[r2SCAN meta-GGA] BaLa2PdO5 in P4/mbm: hole Frohlich coupling = 6.08, mean longitudinal polar phonon = 46 meV
[r2SCAN meta-GGA] Ni₇Co₃ in Amm2: shear modulus = 106 GPa, Young's modulus = 274 GPa, Poisson ratio = 0.29, density = 9.21 g/cm³, hydrostatic bulk modulus = 218 GPa, universal anisotropy index = 1.1
[r²SCAN+U] CoSeO₄·H₂O in C2/c (remark: without LO-TO splitting): top optical phonon = 3331 cm-1
[DFT (PBEsol)] hcp In in P63/mmc: lattice constant a = 3.307 Å, lattice constant c = 5.426 Å, density = 7.420 g/cm³, mean distance to the nearest neighbour = 3.307 Å, mean distance from In to its 12 nearest neighbours = 3.312 Å; vs measured: In (distorted fcc, I4/mmm): density = 7.3 g/cm³
[a dielectric-dependent hybrid + SOC] SrTiO₃/K₀.₅Na₀.₅Ta₀.₅Nb₀.₅O₃ heterostructure (substrate: K₀.₅Na₀.₅Ta₀.₅Nb₀.₅O₃(001)): hole barrier from the first layer into the second = 0.338 eV, computed first layer's gap = 3.428 eV, computed second layer's gap = 3.460 eV
[DFT (PBEsol)] Zn₇STe₆ in R3̄m: volume = 21.6 Å³/atom
[r2SCAN meta-GGA] PtRhNi in Cmcm: plasma frequency = 6.19 eV, rms Fermi velocity = 4.32 ×10⁵ m/s, resistivity times mean free path = 6.70 ×10⁻¹⁶ Ω m², lowest plasma frequency = 5.27 eV, highest plasma frequency = 6.75 eV, resistivity times mean free path along best axis = 5.60 ×10⁻¹⁶ Ω m²
[MS-PBEl] Sn₂Ge₂SSe₃ in I4/mmm, pressurized to 4 GPa: reflectance at 589 nm = 66.18 %, refractive index at 589 nm = 4.889, extinction coefficient at 589 nm = 4.812, refractive index at 193 nm = 0.995, extinction coefficient at 193 nm = 1.653
[r2SCAN meta-GGA] Al₆Ga₁₂Cu in R3̄: states at the Fermi level per eV per atom of its element (Cu 3d) = 0.14, states at the Fermi level per eV per atom of its element (Ga 4s) = 0.098, states at the Fermi level per eV per atom of its element (Ga 4p) = 0.33, states at the Fermi level per eV per atom of its element (Al 3p) = 0.20
[r2SCAN meta-GGA] ZrHf₂MgN in P4/mmm: nearest neighbours (Hf–N) = 2.21 Å, nearest neighbours (Zr–N) = 2.29 Å, nearest neighbours (Mg–Zr) = 3.13 Å
[r2SCAN meta-GGA] La₂Ba₂O₅ in Pnma: r2SCAN gap without the coupling = 2.94 eV
[r2SCAN meta-GGA] InIrFeZr in F4̄3m: mean Bader charge (Zr) = 1.56 e, mean Bader charge (Fe) = -0.07 e, mean Bader charge (Ir) = -1.76 e, mean Bader charge (In) = 0.27 e
[WC] Mo₃ZrB₄ in Pmm2: density of states within about 0.2 eV of the Fermi level = 0.381 states/eV per atom
[optB86b-vdW] scacchite (manganese chloride): lattice constant a = 3.647 Å, lattice constant c = 17.493 Å; vs measured: a = 3.69, c = 17.52 Å (scacchite, X-ray powder diffraction)
[r²SCAN+rVV10] ordered MgTe₀.₂Se₀.₈ in P3m1, T = 300 K: median speed (heat carriers along the worst direction) = 2.0 km/s, median lifetime (heat carriers along the worst direction) = 77 ps
[r2SCAN meta-GGA] Fe4Rh5Pt in P4/mmm: interband ε2 (0.5 eV) = 51, interband ε2 (0.75 eV) = 50, interband ε2 (1 eV) = 44, interband ε2 (1.25 eV) = 34, interband ε2 (1.5 eV) = 31, interband ε2 (2 eV) = 28
[r²SCAN+rVV10] Hf₂Te(001) [C2/m]/HfS₂(0001) [P3̄m1] interface (remark: this method failed a lab check: work of separation): work of separation = 0.77 J/m²
[HSE06 hybrid DFT] hydrogen sulphide in Pbcm: computed least direct gap = 5.71 eV, computed band gap with spin-orbit coupling = 5.68 eV
[r2SCAN meta-GGA] C49 titanium disilicide in Cmcm: bulk modulus = 135 GPa; vs measured: TiSi2 (Fddd): bulk modulus = 148.9 GPa (single crystal, Hill average of Nakamura's measured elastic constants)
[r2SCAN meta-GGA] InTi₃O in Cmcm: energy of formation = -1.27 eV/atom
[r2SCAN meta-GGA] NiAsP in P21/c: plasma frequency = 3.03 eV, rms Fermi velocity = 4.30 ×10⁵ m/s, resistivity times mean free path = 25.9 ×10⁻¹⁶ Ω m², lowest plasma frequency = 2.81 eV, highest plasma frequency = 3.36 eV, resistivity times mean free path along best axis = 23.6 ×10⁻¹⁶ Ω m²
[HSE06 hybrid DFT] LiBaAuS2 in P2/c: computed band gap = 2.59 eV
[BLYP] CuAg in P6₃/mmc: density of states within about 0.2 eV of the Fermi level = 0.295 states/eV per atom, mean Fermi velocity = 8.557 10⁵ m/s
[r2SCAN meta-GGA] Al₂GaInN₄ in R3̄m, pressurized to 5 GPa: lattice constant a = 2.979 Å, lattice constant c = 29.47 Å, density = 6.479 g/cm³, mean distance to the nearest neighbour = 2.081 Å, shortest distance from Al to its first shell of neighbours = 2.040 Å, longest distance from Al to its first shell of neighbours = 2.058 Å